Reported measurements

| composition | cell volume V, measured |
|---|---|
| Ca2AuN (Cmcm, Z = 4, diffraction) | 318.2 Å³, or 19.89 Å³ per atom |